Q: What does r²SCAN+rVV10 give for Fm-3m Cs2TeCl6(111) on P-62m CaAgP(10-10)?
A: The work of separation W_sep is 0.94 J/m2, the shortest film–substrate distance is 2.69 Å and the interface dipole is 0.50 eV.

In experiments on C18H4F4N4S4 (P-1) at ambient pressure, the volume is 12.15 Å³/atom (93 K, diffraction).
Q: What does HSE06+D3 give for C18H4F4N4S4 (P-1) (at 1 GPa)?
A: The volume per atom is 11.7 Å³/atom.

Task: estimate the r²SCAN+D4 result for Zn(NO3)2·2H2O (P2_1/c).
Answer: crystallographic density D_x 2.66 g/cm^3 and energy above the convex hull of competing phases -3 meV per atom

Q: What does r2SCAN give for Ca5AuZn2 (I4/mcm)?
A: The imaginary part of the interband dielectric function at 3 eV is 2.0 and the imaginary part of the interband dielectric function at 5 eV is 3.9.

Task: estimate the r²SCAN+D3(BJ) result for H5NBr2 (Imm2) (at 6 GPa).
Answer: softest optical mode frequency at q = 0 (negative if unstable) 101.8 cm^-1

Task: estimate the r2SCAN result for La2MnNiSi4 (Amm2).
Answer: mean Bader basin volume V_Bader of La 21.3 Å³, mean Bader basin volume V_Bader of Mn 13.3 Å³, mean Bader basin volume V_Bader of Ni 15.0 Å³ and mean Bader basin volume V_Bader of Si 19.9 Å³

Task: estimate the TASK result for GaAlN2 (Pmc21) (-3% biaxial strain in the (001) plane).
Answer: computed direct band gap 4.503 eV

Task: estimate the HSE06 result for CoNi2Sn4 (R-3m).
Answer: DOS near E_F (about ±0.4 eV) 0.360 states/eV per atom